{"compound": "Al5Cu7Ti", "space_group": "Imm2, no. 44", "method": "r2SCAN meta-GGA", "absorption of a small sphere in water (400 to 700 nm) [μm²/μm³]": 14, "absorption of a small sphere in water (700 to 1350 nm) [μm²/μm³]": 4.5}
{"compound": "As2Ga7P3Sb2", "space_group": "R3m, no. 160", "method": "r2SCAN meta-GGA", "lowest optical phonon at the zone centre (negative if imaginary) [cm⁻¹]": 34.03, "mean lattice thermal conductivity at 300 K [W/(m K)]": 19.23, "lattice thermal conductivity across the c axis at 300 K [W/(m K)]": 22.64, "lattice thermal conductivity along the c axis at 300 K [W/(m K)]": 12.42, "mean lattice thermal conductivity at 300 K with a single isotope of each element [W/(m K)]": 19.66}
{"compound": "Sr3C4Te", "space_group": "C2/m", "method": "r2SCAN meta-GGA", "volume [Å³/atom]": 23.6}
{"compound": "AgBiSSe", "space_group": "P63mc, no. 186", "method": "r2SCAN + SOC", "remark": "The undoped crystal's own electrons and holes change the coefficient by 10 μV/K or more up to 10¹⁹ per cm³ at 600 K and up to 10²⁰ at 900 K, and the second set's often at heavier doping and lower temperature too. Those values, of which some even have their sign reversed, hang on the gap, and on giving electrons and holes the same relaxation time. r2SCAN usually makes a gap too narrow. HSE06 gives these bands a gap of 0.85 eV", "undoped conductivity over relaxation time (a, 600 K) [×10¹⁸ per Ω m s]": 0.065, "undoped conductivity over relaxation time (a, 900 K) [×10¹⁸ per Ω m s]": 0.73, "undoped conductivity over relaxation time (c, 600 K) [×10¹⁸ per Ω m s]": 0.0078, "undoped conductivity over relaxation time (c, 900 K) [×10¹⁸ per Ω m s]": 0.092}
{"compound": "GaGe3Pt4Sr2", "space_group": "P-4m2, no. 115", "method": "r2SCAN meta-GGA", "resistivity times mean free path along worst axis [×10⁻¹⁶ Ω m²]": 33.4}
{"compound": "Al2PuAmO6", "space_group": "I-42m", "method": "r2SCAN+U", "field gradient Vzz (Al) [×10²¹ V/m²]": 0.70, "field gradient's asymmetry (Al)": 0.00, "quadrupole coupling size (Al) [MHz]": 2.50, "highest NQR line (Al) [MHz]": 0.749}
{"compound": "CoTeO3 (cobalt tellurite)", "space_group": "Pnma, no. 62", "system": "(001) facet, thickness t = 10.5 Å", "method": "r2SCAN+rVV10", "remark": "not the ground state", "calculated band gap [eV]": 1.44}
{"compound": "Ca2LaO6Ru", "space_group": "P21/c, no. 14", "method": "r2SCAN meta-GGA", "bulk over shear modulus": 2.43, "longitudinal sound speed [km/s]": 6.36, "transverse sound speed [km/s]": 3.28, "mean sound speed [km/s]": 3.67, "Debye temperature [K]": 458, "minimum lattice thermal conductivity [W/(m K)]": 1.3}
{"compound": "hcp terbium", "space_group": "P63/mmc, no. 194", "method": "r2SCAN meta-GGA", "isotropic shear modulus [GPa]": 27.6, "isotropic Young's modulus [GPa]": 67.5, "isotropic Poisson's ratio": 0.221, "elastic constant C11 [GPa]": 80.6, "elastic constant C12 [GPa]": 27.0, "elastic constant C13 [GPa]": 16.1, "expt.": "shear modulus = 22.1 GPa (CRC handbook value), Young's modulus = 57.1 GPa (hcp), Poisson's ratio = 0.26 (hcp), C11 = 69.2 GPa (hexagonal, single crystal, 298 K), C12 = 24.98 GPa (α, close-packed hexagonal, single crystal, 300 K), C13 = 22.99 GPa (single crystal, 295 K, ultrasonic pulse superposition)"}
{"compound": "KScTe2", "space_group": "R-3m, no. 166", "method": "GGA-PBEsol", "mean electron mass [m_e]": 0.59}
{"compound": "NiRh2Ti2", "space_group": "Cmc21, no. 36", "method": "r2SCAN meta-GGA", "states at the Fermi level per eV per atom of its element (Ti 3d)": 0.70, "states at the Fermi level per eV per atom of its element (Ni 3d)": 0.34, "states at the Fermi level per eV per atom of its element (Rh 4d)": 0.27}
{"compound": "Cd2S3TeZn2", "space_group": "P3m1, no. 156", "method": "PET-OMAD-S (machine-learned potential)", "lowest optical phonon at the zone centre (negative if imaginary) [cm⁻¹]": 27.94, "mean lattice thermal conductivity at 300 K [W/(m K)]": 2.676, "lattice thermal conductivity across the c axis at 300 K [W/(m K)]": 2.996, "lattice thermal conductivity along the c axis at 300 K [W/(m K)]": 2.035, "mean lattice thermal conductivity at 300 K with a single isotope of each element [W/(m K)]": 2.731}
{"compound": "CaO12S3Zr", "space_group": "R3c, no. 161", "method": "HSE06 hybrid DFT", "calculated least direct gap [eV]": 5.93, "calculated band gap with spin-orbit coupling [eV]": 5.89}
{"compound": "Nb2RhTi5", "space_group": "Fmm2, no. 42", "method": "r2SCAN meta-GGA", "states at the Fermi level per eV per atom of its element (Ti 3d)": 1.18, "states at the Fermi level per eV per atom of its element (Nb 4d)": 1.33, "states at the Fermi level per eV per atom of its element (Rh 4d)": 0.35}
{"compound": "MoNbTiZn", "space_group": "P4mm, no. 99", "method": "HSE06 hybrid DFT", "lowest optical phonon at the zone centre (negative if imaginary) [cm⁻¹]": 133.4}
{"compound": "CdHfKS4Tl", "space_group": "I222, no. 23", "method": "HSE06+BSE", "refractive index at 589 nm with excitons": 2.703}